Calculated properties

DFT (r2SCAN) run on Ir2Zn3Sn2 [No. 194] finished: per-atom electron population of the occupied Ir(5d) states = 8.4, occupied Ir 5d band centre relative to EF = -2.69 eV, per-atom electron population of the occupied Zn(3d) states = 10, occupied Zn 3d band centre relative to EF = -7.45 eV, per-atom electron population of the occupied Sn(5s) states = 1.5, occupied Sn 5s band centre relative to EF = -7.78 eV
DFT (PBEsol) run on Na2YBiSe4 [No. 10] finished: frequency of the lowest Γ-point optical mode (negative values denote imaginary frequencies) = 52.32 cm⁻¹, average ε∞ = 7.889, long-wavelength refractive index n∞ averaged over polarisation directions = 2.809
hybrid DFT (HSE06) run on Tm [Fm-3m] finished: calculated energy gap = 0.0 eV; vs observed: Tm (P63/mmc): band gap 0 eV (a metal, no gap)
DFT (r2SCAN) run on Ta6GaSb [No. 200] finished: dNN(Ta–Ta) = 2.60 angstrom, closest Ta–Ga contact distance = 2.92 angstrom, closest Ta–Sb contact distance = 2.92 angstrom
DFT (r2SCAN) run on SrBi6V4O20 [No. 2] finished: incompressibility = 50 GPa
r2SCAN0 run on CaFe2O4-type CaGa2O4 finished: volume = 10 Å³/atom; vs observed: CaGa2O4 (P21/c): volume 13.29 Å³/atom (diffraction)
r2SCAN+U shifted to the HSE06 gap run on modified pyrochlore RbFe2F6 finished: refractive index n (λ → ∞) = 1.56, high-frequency dielectric constant = 2.42, optical constant n at 589 nm = 1.56, double refraction at long wavelengths = 0.038, birefringence at 589 nm = 0.042, direct absorption edge (α = 1 μm⁻¹) = 1.49 eV
r2SCAN+rVV10 run on amorphous arsenic-antimony-tellurium (22 at.% As, 39 at.% Sb and 39 at.% Te) (remark: a learned potential made the glass) finished: harmonic phonon specific heat at 100 K = 0.178 J/(g K), harmonic phonon specific heat at 150 K = 0.198 J/(g K), harmonic phonon specific heat at 200 K = 0.207 J/(g K), harmonic phonon specific heat at 250 K = 0.211 J/(g K), harmonic phonon specific heat at 300 K = 0.213 J/(g K), harmonic phonon specific heat at 400 K = 0.216 J/(g K)
DFT (r2SCAN) run on NbPt2 [No. 71] finished: elastic tensor component C44 = 162 GPa, elastic tensor component C55 = 76.6 GPa, elastic tensor component C66 = 148 GPa
HSE06 + spin-orbit coupling run on Ge/Hg0.1875Zn0.5625Mg0.25S on Ge(110) (remark: this method failed a lab check: barrier for electrons) finished: conduction band step from Ge to Hg0.1875Zn0.5625Mg0.25S = -0.278 eV
DFT (PBEsol) run on NbRhSi [No. 216] finished: frequency of the lowest Γ-point optical mode (negative values denote imaginary frequencies) = 251.9 cm⁻¹, birefringence n∥ − n⊥ relative to the optic axis = 0.000
DFT (r2SCAN) run on SrSeO3 [No. 14] finished: elastic tensor component C46 = -5.4 GPa
r2SCAN+U+rVV10 run on TlMnBrCl2 [No. 123] finished: abs(m_spin) on Mn (SOC) = 4.41 μ_B
r2SCAN+rVV10 run on C9H6CoN6O2 [No. 12] finished: electron effective mass m* = 30.00 mₑ
mBEEF run on YZrB4 [No. 71] finished: density of states within about 0.2 eV of the Fermi energy = 0.197 states/eV per atom
DFT (r2SCAN) run on PdCuAu4 [No. 12] finished: mean atoms-in-molecules (AIM) charge on Pd = 0.02 e, mean atoms-in-molecules (AIM) charge on Cu = 0.40 e, mean atoms-in-molecules (AIM) charge on Au = -0.11 e
DFT (PBEsol) run on Mn3Ni5 [No. 65], uniaxial strain ε = -1% along [010] finished: calculated energy gap = 0.0 eV
r2SCAN+rVV10 run on 2H-MoS2 [No. 194] finished: exfoliation energy normalised by in-plane area = 22.8 meV/Å^2, ionisation energy of a free-standing layer = 6.16 eV, areal magnetization of an isolated monolayer = 0 μB per nm², calculated difference between the minimum direct gap and the fundamental band gap of the freestanding monolayer = 0.04 eV, calculated Eg(monolayer) − Eg(bulk) = 0.75 eV
hybrid DFT (HSE06) run on CdPdO3 [No. 148] finished: calculated minimum vertical gap between the valence and conduction bands = 2.64 eV, calculated SOC-corrected band gap = 2.47 eV
hybrid DFT (HSE06) run on chalcopyrite CuGaTe2, temperature: 300 finished: lattice thermal conductivity along the most conductive direction at 300 K from the Boltzmann transport equation with HSE06 = 10.26 W m-1 K-1, mean phonon thermal conductivity κph at 300 K for isotopically pure material (Boltzmann transport, HSE06) = 10.09 W m-1 K-1, relative contribution of four-phonon processes to the scattering of heat-carrying modes at 300 K, from the Boltzmann transport equation with HSE06 = 15.0 %, phonon mean free path at which the normalized cumulative κL reaches 0.5 (BTE with HSE06, T = 300 K) = 160.5 nm, 300 K lattice thermal conductivity (LTC) along a from the Peierls–Boltzmann equation using HSE06 = 9.73 W m-1 K-1, κ_lat along the b axis at 300 K from the phonon Boltzmann equation in HSE06 = 9.73 W m-1 K-1; vs observed: thermal conductivity 0.064 W/(cm K) (chalcopyrite)
DFT (r2SCAN) run on KBa2TcO6 [No. 14] finished: per-atom electron population of the occupied O(2p) states = 5.0, occupied O 2p band centre relative to the VBM = -1.73 eV
DFT (r2SCAN) run on GdScO2 [No. 166], at a pressure of 8 GPa finished: frequency of the lowest Γ-point optical mode (negative values denote imaginary frequencies) = 129.9 cm⁻¹
DFT-LDA run on Ti2Si [P4/nmm] finished: formation energy from the elements = -0.7 eV/atom
DFT (r2SCAN) run on Ni3Pt2 [No. 139] finished: on-site magnetic moment m_Pt = 0.28 μ_B